DFT results

crystal; symmetry; case; theory; remark; result; observed
L12 Fe3Ga; #221; uniaxial ε_[111] = +1.5%, ε_⊥ = 0; optPBE-vdW; -; "density of states within about 0.2 eV of the Fermi level 0.511 states/eV per atom; mean Fermi velocity 2.747 10⁵ m/s; spin polarisation near the Fermi level -39.03 %; largest spin moment on one atom 2.369 μB; energy relative to the unstrained cell 2.404 meV/atom; uniaxial stress, positive in tension 4.517 GPa"; unstrained Fe3Ga (Fm-3m): ordered moment = 1.7 μB (for Fe)
CaAu4Ag2(101) surface; #139; 12.8 Å thick; r2SCAN-L; -; density of states within about 0.2 eV of the Fermi level 0.305 states/eV per atom; -
TaNb4; #139; in the unit cell of TaMo4; DFT (r2SCAN); -; "density of states within about 0.2 eV of the Fermi level 1.249 states/eV per atom; Drude plasma energy (mean over directions) 9.305 eV; Drude plasma energy (in the basal plane) 9.461 eV; Drude plasma energy (along c) 8.985 eV; resistivity times mean free path, ρλ (mean over directions) 3.989 10⁻¹⁶ Ω m²; resistivity times mean free path, ρλ (in the basal plane) 3.819 10⁻¹⁶ Ω m²"; -
CoNi2Zn; #139; -; PBEsol+SOC; -; "density of states within about 0.2 eV of the Fermi level 1.223 states/eV per atom; largest spin moment on one atom 1.528 μB; largest orbital moment on one atom, in size 0.078 μB"; -
PtSi4C4Sn; #156; -; DFT (r2SCAN); -; "density of states within about 0.2 eV of the Fermi level 0.135 states/eV per atom; shear modulus (Hill average) 70.83 GPa; Young's modulus (Hill average) 187.9 GPa; elastic constant C11 336.7 GPa; elastic constant C12 103.3 GPa; elastic constant C13 65.31 GPa"; -
La3FeIn; Pm-3m; -; PBEsol+U; -; density of states within about 0.2 eV of the Fermi level 0.826 states/eV per atom; -
Sc2AuGa3; P3m1; (11-20) surface, 8.6 Å film; DFT (r2SCAN); -; density of states within about 0.2 eV of the Fermi level 0.598 states/eV per atom; -
rock-salt TaC; Fm-3m; -; DFT (r2SCAN); -; "density of states within about 0.2 eV of the Fermi level 0.300 states/eV per atom; mean Fermi velocity 9.977 10⁵ m/s; Drude plasma energy (mean over directions) 8.450 eV; resistivity times mean free path, ρλ (mean over directions) 6.989 10⁻¹⁶ Ω m²"; plasma energy = 7.9 eV (fit to optical phase data)
AgBSe2; #12; -; TM; -; density of states within about 0.2 eV of the Fermi level 0.305 states/eV per atom; -
TiCu3; Pmmn; -3% uniaxial strain along [010]; hybrid DFT (HSE06); -; "density of states within about 0.2 eV of the Fermi level 0.505 states/eV per atom; energy relative to the unstrained cell 4.716 meV/atom; uniaxial stress, positive in tension -4.296 GPa"; -
CoPt3Ni2; #12; -; r2SCAN+rVV10; -; "density of states within about 0.2 eV of the Fermi level 0.899 states/eV per atom; spin polarisation near the Fermi level -64.34 %; largest spin moment on one atom 2.141 μB"; -
TaVNi6; #65; -; r2SCAN+SOC; -; density of states within about 0.2 eV of the Fermi level 0.525 states/eV per atom; -
YPdAl2; Cmcm; -; r2SCAN+SOC; -; density of states within about 0.2 eV of the Fermi level 0.418 states/eV per atom; -
Ti3Co2Ir3; #189; -2.4% [0001] uniaxial strain; r2SCAN+SOC; -; "density of states within about 0.2 eV of the Fermi level 0.946 states/eV per atom; energy relative to the unstrained cell 6.485 meV/atom; uniaxial stress, positive in tension -6.253 GPa"; -
InGaPSb; #160; -; WC; -; density of states within about 0.2 eV of the Fermi level 0.075 states/eV per atom; -
WTiO4; #44; -; hybrid DFT (HSE06); -; density of states within about 0.2 eV of the Fermi level 0.211 states/eV per atom; -
VGeAs; #107; in the unit cell of NbGeAs; r2SCAN+SOC; -; "density of states within about 0.2 eV of the Fermi level 0.600 states/eV per atom; mean Fermi velocity 3.020 10⁵ m/s"; -
Zr4RuRh; #123; -; DFT (r2SCAN); -; density of states within about 0.2 eV of the Fermi level 0.741 states/eV per atom; -
La2AuO2; #139; -; r2SCAN+rVV10; -; density of states within about 0.2 eV of the Fermi level 0.291 states/eV per atom; -
TiNbGaAl; Pmmm; -; HISS; -; "density of states within about 0.2 eV of the Fermi level 0.365 states/eV per atom; mean Fermi velocity 7.001 10⁵ m/s"; -
Ag4Cu(110) surface; #15; 8.7 Å thick; HISS; doubtful; density of states within about 0.2 eV of the Fermi level 0.269 states/eV per atom; -
TaWC2(11-20) surface; #187; 4.4 Å thick; SOGGA; -; density of states within about 0.2 eV of the Fermi level 0.645 states/eV per atom; -
NiAu; R-3m; -; DFT (LDA); -; "density of states within about 0.2 eV of the Fermi level 1.304 states/eV per atom; mean Fermi velocity 2.838 10⁵ m/s; spin polarisation near the Fermi level -60.26 %; largest spin moment on one atom 0.356 μB"; -
ScZr3N; #221; -; DFT (r2SCAN); -; "density of states within about 0.2 eV of the Fermi level 0.925 states/eV per atom; Drude plasma energy (mean over directions) 3.392 eV; resistivity times mean free path, ρλ (mean over directions) 13.52 10⁻¹⁶ Ω m²"; -
TiFeSi2; #225; -; PBEsol+SOC; -; "density of states within about 0.2 eV of the Fermi level 0.974 states/eV per atom; largest spin moment on one atom 0.927 μB; largest orbital moment on one atom, in size 0.020 μB"; -
Al2GaN2As; I4mm; -; DFT (r2SCAN); -; density of states within about 0.2 eV of the Fermi level 0.183 states/eV per atom; -
Ba2TaSnO6; #123; -0.75% [110] uniaxial strain; r2SCAN+SOC; -; "density of states within about 0.2 eV of the Fermi level 0.110 states/eV per atom; energy relative to the unstrained cell 0.566 meV/atom; uniaxial stress, positive in tension -1.681 GPa"; -
CaNiCuSi; #186; -; revTPSS; -; density of states within about 0.2 eV of the Fermi level 0.404 states/eV per atom; -
LuAu4(100) surface; #87; 9.9 Å thick; DFT (r2SCAN); -; density of states within about 0.2 eV of the Fermi level 0.366 states/eV per atom; -
In3Se4; #166; uniaxial ε_[1-100] = -3.6%, ε_⊥ = 0; DFT (LDA); -; density of states within about 0.2 eV of the Fermi level 0.162 states/eV per atom; -
ω-niobium; -; +3% [1-100] uniaxial strain; WC; -; "density of states within about 0.2 eV of the Fermi level 0.966 states/eV per atom; mean Fermi velocity 4.442 10⁵ m/s; energy relative to the unstrained cell 7.513 meV/atom; uniaxial stress, positive in tension 4.695 GPa"; -
Ta6FeP2; #189; -; TM; -; density of states within about 0.2 eV of the Fermi level 0.701 states/eV per atom; -